First-principles data

Crystal; Symmetry; Case; lab value; Method; Result
CoPt3; Pm-3m; -; ordered moment 1.64 μB (for Co, polarized neutron diffraction); OFR2; "density of states within about 0.4 eV of the Fermi level 0.991 states/eV per atom; spin polarisation near the Fermi level -24.72 %; largest spin moment on one atom 2.124 μB"
Ca2Pd3Zn; R-3m; yttrium atom occupying a calcium lattice site, sublattice concentration 1/8; -; BLYP; density of states within about 0.4 eV of the Fermi level 0.385 states/eV per atom